r²SCAN+D4 predicts that boron nitride (space group Cmme, orthorhombic) (remark: without LO-TO splitting) has a highest-frequency Γ mode without LO–TO splitting of 1491 cm^-1. Measurements on BN (hexagonal, AA' stacking, P63/mmc) find a highest zone-centre phonon of 1366 cm⁻¹ (Raman spectroscopy).